* Pb<sub>3</sub>Hf<sub>2</sub>SnO<sub>9</sub> [P3m1, no. 156], neutral v<sub>Hf</sub> center (site 2 of 2), 30 atoms per supercell: PBEsol0 (remark: doubtful: the moment doesn't fit the electron count, so bands are partly filled on this k-mesh) computed maximum bandgap in the neighbourhood of the Fermi energy 1.313 eV, computed energy separation between the highest filled and lowest empty states 0.000 eV, net spin magnetic moment per cell 2.222 μ_B, maximum site-projected spin moment 0.671 μ_B
* SO<sub>3</sub> [P2<sub>1</sub>/c, no. 14], Cu<sub>S</sub> center, 1 in every 8 substituted: HISS computed maximum bandgap in the neighbourhood of the Fermi energy 4.458 eV, computed energy separation between the highest filled and lowest empty states 2.096 eV, net spin magnetic moment per cell 3 μ_B, maximum site-projected spin moment 1.444 μ_B
* hexagonal LiO [P6<sub>3</sub>/mmc, no. 194]: HSE06 computed maximum bandgap in the neighbourhood of the Fermi energy 4.371 eV, computed energy separation between the highest filled and lowest empty states 4.371 eV [experiment: optical gap 3.0 eV (powder, 295 K, UV/Vis diffuse reflectance)]
* BaHfV<sub>2</sub>O<sub>8</sub> [P-3m1, no. 164], Mo<sub>V</sub> center, 1 in every 6 substituted: HSE06 (remark: doubtful: a hybrid seldom loses a moment, so this one has probably kept a false state from its start) computed maximum bandgap in the neighbourhood of the Fermi energy 4.591 eV, computed energy separation between the highest filled and lowest empty states 0.000 eV, net spin magnetic moment per cell 0.000 μ_B, maximum site-projected spin moment 0.000 μ_B
* BaMoO<sub>4</sub> [C2/c, no. 15], Si<sub>Mo</sub> center, 1 in every 4 substituted: PBEsol computed maximum bandgap in the neighbourhood of the Fermi energy 3.345 eV, computed energy separation between the highest filled and lowest empty states 0.118 eV [experiment: undoped BaMoO4 (I41/a): band gap 4.43 eV (Urbach fit of absorption edge)]
* ordered MoS<sub>0.5</sub>Se<sub>1.25</sub>Te<sub>0.25</sub> [P3m1, no. 156]: B3LYP computed maximum bandgap in the neighbourhood of the Fermi energy 0.898 eV, computed energy separation between the highest filled and lowest empty states 0.898 eV
* stannite Cu<sub>2</sub>ZnGeSe<sub>4</sub>, Mn<sub>Zn</sub> center, 1 in every 4 substituted: HSE06 computed maximum bandgap in the neighbourhood of the Fermi energy 0.839 eV, computed energy separation between the highest filled and lowest empty states 0.839 eV, net spin magnetic moment per cell 5 μ_B, maximum site-projected spin moment 4.454 μ_B [experiment: undoped Cu2ZnGeSe4 (tetragonal): band gap 1.63 eV]
* Cu2HgSiS4 [Pmn21]: optB88-vdW computed maximum bandgap in the neighbourhood of the Fermi energy 0.527 eV, computed energy separation between the highest filled and lowest empty states 0.527 eV
* γ-InSe [R3m, no. 160], Pd<sub>Se</sub> center (site 1 of 2), 7.14% Pd-doped: DD-r2SCANH computed maximum bandgap in the neighbourhood of the Fermi energy 1.745 eV, computed energy separation between the highest filled and lowest empty states 1.745 eV [experiment: undoped InSe (γ, R3m): band gap 1.26 eV (single crystal, 300 K, direct)]
* Ga<sub>3</sub>PAsSb [P-4m2, no. 115]: HSE03 computed maximum bandgap in the neighbourhood of the Fermi energy 0.858 eV, computed energy separation between the highest filled and lowest empty states 0.858 eV
* ordered GaP<sub>0.5</sub>As<sub>0.25</sub>Sb<sub>0.25</sub> [P222<sub>1</sub>, no. 17], Si<sub>As</sub> center, 1 in every 4 substituted: HSE06 computed maximum bandgap in the neighbourhood of the Fermi energy 1.117 eV, computed energy separation between the highest filled and lowest empty states 0.000 eV
* AuHS [Aem2, no. 39], neutral S<sub>Au</sub> center, 48 atoms per supercell: HSE06+D3(BJ) (remark: doubtful: the run may have ended in a false, metastable or unconverged electronic or spin state) computed maximum bandgap in the neighbourhood of the Fermi energy 2.658 eV, computed energy separation between the highest filled and lowest empty states 0.000 eV, net spin magnetic moment per cell 0.004 μ_B, maximum site-projected spin moment 0.001 μ_B
* Rb2ZnPo2 [Ibam], Ga substituting for Zn, 1 in 6: r2SCAN+rVV10 computed maximum bandgap in the neighbourhood of the Fermi energy 1.058 eV, computed energy separation between the highest filled and lowest empty states 0.237 eV
* FeVO4 [I-4m2], Cl substituting for O, 1 in 16: PBE0-1/3 (remark: doubtful) computed maximum bandgap in the neighbourhood of the Fermi energy 2.441 eV, computed energy separation between the highest filled and lowest empty states 2.441 eV [experiment: undoped FeVO4 (phase I, P-1): band gap 2.1 eV]
* CaInO<sub>2</sub>Cl [C2/m, no. 12], neutral v<sub>In</sub> center, 30 atoms per supercell: HSE12s (remark: doubtful) computed maximum bandgap in the neighbourhood of the Fermi energy 2.304 eV
* Li<sub>3</sub>H<sub>3</sub>N<sub>2</sub> [Pm, no. 6], S<sub>N</sub> center (4-fold site), 1 in every 8 substituted: HSE06 (remark: doubtful: a hybrid seldom loses a moment, so this one has probably kept a false state from its start) computed maximum bandgap in the neighbourhood of the Fermi energy 2.703 eV, computed energy separation between the highest filled and lowest empty states 0.000 eV, net spin magnetic moment per cell 0.000 μ_B, maximum site-projected spin moment 0.000 μ_B
* Sc<sub>2</sub>Zn<sub>3</sub>O<sub>6</sub> [R3m, no. 160]: optB88-vdW computed maximum bandgap in the neighbourhood of the Fermi energy 2.110 eV, computed energy separation between the highest filled and lowest empty states 2.110 eV
* ordered Sn<sub>0.0625</sub>Si<sub>0.4375</sub>Ge<sub>0.5</sub> [Amm2, no. 38], neutral Sn<sub>Si</sub> center (site 2 of 4), 32 atoms per supercell: RS-DDH computed maximum bandgap in the neighbourhood of the Fermi energy 0.740 eV, computed energy separation between the highest filled and lowest empty states 0.740 eV
* chalcopyrite CuBSe2 [I-42d], Pd substituting for Cu, 6.25% Pd: r²SCAN computed maximum bandgap in the neighbourhood of the Fermi energy 1.319 eV, computed energy separation between the highest filled and lowest empty states 0.257 eV
* Rb<sub>2</sub>KTlBr<sub>4</sub> [P2/m, no. 10]: LC-ωPBE computed maximum bandgap in the neighbourhood of the Fermi energy 9.391 eV, computed energy separation between the highest filled and lowest empty states 9.391 eV
* Na<sub>3</sub>Ca<sub>3</sub>AlP<sub>4</sub> [P6<sub>3</sub>mc, no. 186]: r2SCAN+rVV10 computed maximum bandgap in the neighbourhood of the Fermi energy 1.473 eV, computed energy separation between the highest filled and lowest empty states 1.473 eV
* chalcopyrite AgGaS<sub>2</sub>, Bi<sub>Ag</sub> center, 25% Bi-doped: HSE06 (remark: doubtful: a hybrid seldom loses a moment, so this one has probably kept a false state from its start) computed maximum bandgap in the neighbourhood of the Fermi energy 1.463 eV, computed energy separation between the highest filled and lowest empty states 0.000 eV, net spin magnetic moment per cell 0.001 μ_B, maximum site-projected spin moment 0.001 μ_B [experiment: undoped AgGaS2 (I-42d): band gap 2.7 eV (77 K, photoluminescence excitation)]
* ordered PbS<sub>0.75</sub>Se<sub>0.25</sub> [Fmm2, no. 42], neutral Se<sub>Pb</sub> center (next to 4 S and 2 Se), 32 atoms per supercell: HISS computed maximum bandgap in the neighbourhood of the Fermi energy 0.804 eV, computed energy separation between the highest filled and lowest empty states 0.804 eV
* scheelite-type CaMoO<sub>4</sub>, substitutional vanadium on the Mo site, 1 in every 8 substituted: r2SCANh computed maximum bandgap in the neighbourhood of the Fermi energy 3.733 eV, computed energy separation between the highest filled and lowest empty states 0.565 eV, net spin magnetic moment per cell 1 μ_B, maximum site-projected spin moment 0.239 μ_B [experiment: undoped CaMoO4 (tetragonal scheelite, I41/a): band gap 3.79 eV (powder, UV-vis diffuse reflectance)]
* K2TaNbO6 [Cm]: HSE06 computed maximum bandgap in the neighbourhood of the Fermi energy 3.550 eV, computed energy separation between the highest filled and lowest empty states 3.550 eV [experiment: KTa0.5Nb0.5O3 (alloy): band gap 3.6 eV]
* rhombohedral LaGaO<sub>3</sub>, As<sub>Ga</sub> center, 1 in every 6 substituted: BLYP computed maximum bandgap in the neighbourhood of the Fermi energy 1.914 eV, computed energy separation between the highest filled and lowest empty states 1.914 eV [experiment: undoped LaGaO3 (orthorhombic perovskite, Pnma): band gap 4.4 eV]
* ScGaAlN3 [Cmc21], neutral Sc interstitial, 24-atom cell: LDA computed maximum bandgap in the neighbourhood of the Fermi energy 0.919 eV, computed energy separation between the highest filled and lowest empty states 0.000 eV
* K<sub>2</sub>NaAg<sub>3</sub>C<sub>6</sub>N<sub>6</sub> [P-31m, no. 162], neutral v<sub>N</sub> center, 36 atoms per supercell: HSE06 computed maximum bandgap in the neighbourhood of the Fermi energy 2.451 eV, computed energy separation between the highest filled and lowest empty states 2.451 eV, net spin magnetic moment per cell 3 μ_B
* Cd<sub>4</sub>Zn<sub>2</sub>Se<sub>5</sub>Te [P3m1, no. 156], Sb<sub>Se</sub> center (site 2 of 5), 1 in every 15 substituted: CAM-B3LYP (remark: doubtful) computed maximum bandgap in the neighbourhood of the Fermi energy 0.910 eV, net spin magnetic moment per cell 0.000 μ_B, maximum site-projected spin moment 0.138 μ_B
* Pb<sub>3</sub>O<sub>4</sub> [Pbam, no. 55], Cu<sub>Pb</sub> center (site 2 of 2), 1 in every 12 substituted: r2SCAN+rVV10 computed maximum bandgap in the neighbourhood of the Fermi energy 1.190 eV, computed energy separation between the highest filled and lowest empty states 1.190 eV [experiment: undoped Pb3O4 (P42/mbc): band gap 2.1 eV (powder, optical)]
* MgAg<sub>2</sub>SnS<sub>4</sub> [P-42m, no. 111], Se<sub>S</sub> center, 1 in every 16 substituted: HSE06 computed maximum bandgap in the neighbourhood of the Fermi energy 1.581 eV, computed energy separation between the highest filled and lowest empty states 1.581 eV
* α-BiI: HSE06+D3(BJ) computed maximum bandgap in the neighbourhood of the Fermi energy 1.149 eV, computed energy separation between the highest filled and lowest empty states 1.149 eV [experiment: band gap 0.17 eV (roughly, a direct gap, at 80 K, by angle-resolved photoemission, on a single crystal)]